DFT results

compound  space group  theory  bulk modulus [GPa]  experiment
stannite Cu2HgGeTe4  -  r2SCAN  51  -
Y6RuIr5  Immm  r2SCAN  137  -
Th3P4-type La3Te4  -  r²SCAN+rVV10  57  bulk modulus 50 GPa (experimental value quoted in Table 1)
ordered Sr0.5Ca0.5AlSiN3  P1  r2SCAN  175  -
Pm2Ni  C2/m  r2SCAN  47  -
W  Im-3m  r2SCAN  321  bulk modulus 300 GPa (single crystal, from single-crystal elastic constants)
In2GaSb3  C2/m  PET-OMat-S (machine-learned potential)  34  -
HfZrZnIn  I4/mmm  PET-OMAD-S (machine-learned potential)  103  -